DFT results

r²SCAN predicts that AlCuAg<sub>2</sub>F<sub>6</sub> (C2/m, #12) has a per-atom electron population of the occupied F(2p) states of 5.7 and a band center ε_2p − E<sub>VBM</sub> of occupied F states of -4.64 eV.
r2SCAN+rVV10 with HSE06 band edges gives Mo-site Nb (Nb<sub>Mo</sub>) in MoCu<sub>2</sub>Se<sub>4</sub> (P-42m, #111) (at the defect's most favorable μ limit) a formation energy (charge 0, Fermi level at VBM) of 1.08 eV and a formation energy (charge -1, Fermi level at VBM) of 1.21 eV.
r2SCAN with HSE06 band edges predicts that the Sc/6H-SiC(0001) interface (remark: this method failed its lab check) has an n-type barrier height of 1.10 eV and a p-type barrier height of 1.81 eV.
r2SCAN+rVV10 gives PdGeS<sub>3</sub> (Cmc2<sub>1</sub>, #36) an exfoliation energy of 15.9 meV Å⁻², an exfoliation energy of 33 meV per atom, an ionisation energy I of the free-standing layer of 5.77 eV and an electron affinity E<sub>EA</sub> of the free-standing monolayer of 4.81 eV.
r2SCAN+rVV10 gives Bi<sub>3</sub>Sr<sub>9</sub>N<sub>2</sub> (P-3m1, #164) a volume-specific absorption cross-section σ<sub>abs</sub>/V of a small sphere in H₂O (400–700 nm) of 7.3 μm²/μm³ and a volume-specific absorption cross-section σ<sub>abs</sub>/V of a small sphere in H₂O (700–1350 nm) of 10 μm²/μm³.
r²SCAN gives Pd3PtZn4 (Pmmm) (remark: elastically unstable) a 11 component of the elastic stiffness tensor in Voigt notation of 257 GPa, a 12 component of the elastic stiffness tensor in Voigt notation of 137 GPa, a 13 component of the elastic stiffness tensor in Voigt notation of 136 GPa, a 22 component of the elastic stiffness tensor in Voigt notation of 274 GPa, a 23 component of the elastic stiffness tensor in Voigt notation of 84.8 GPa and a 33 component of the elastic stiffness tensor in Voigt notation of 270 GPa.
r²SCAN predicts that RhAsS (P213) (at 300 K) has a phonon frequency below which 50% of the heat is carried for a grain size of 100 nm of 107 cm-1 and a phonon frequency below which 90% of the heat is carried for a grain size of 100 nm of 177 cm-1.
HSE06+SOC predicts that holes in BaCa2(CO3)2F2 (Cmcm) has a Seebeck coefficient S at T = 900 K and doping concentration 1e+18 cm⁻³ of 817 uV/K, a Seebeck coefficient S at T = 900 K and doping concentration 1e+19 cm⁻³ of 619 uV/K, a Seebeck coefficient S at T = 900 K and doping concentration 1e+20 cm⁻³ of 421 uV/K and a Seebeck coefficient S at T = 900 K and doping concentration 1e+21 cm⁻³ of 222 uV/K.
r²SCAN predicts that SnGeSi (P-1) has an a-axis lattice constant of 4.145 Å, a lattice parameter b of 5.914 Å, a unit-cell parameter c of 7.182 Å, a crystallographic density D<sub>x</sub> of 4.772 g/cm3, an avg. NN distance r<sub>NN</sub> of 2.472 Å and a mean nearest-neighbour (NN) distance of tin for a coordination number of 4 of 2.664 Å.
r2SCAN+rVV10 gives K<sub>2</sub>C<sub>4</sub>O<sub>2</sub>S<sub>2</sub>·2H<sub>2</sub>O (P2<sub>1</sub>/c, #14) a 46 component of the elastic stiffness tensor in Voigt notation of 3.2 GPa.
Measurements on InNbO4 (P2/c) find a volume of 11.96 Å³/atom (diffraction). r²SCAN gives InNbO<sub>4</sub> (indium niobate) (C2/m, #12) a V/N of 14.3 A^3/atom.
r²SCAN gives Pt<sub>4</sub>Mn<sub>3</sub>Sc (Pmma, #51) a V/N of 15.5 A^3/atom.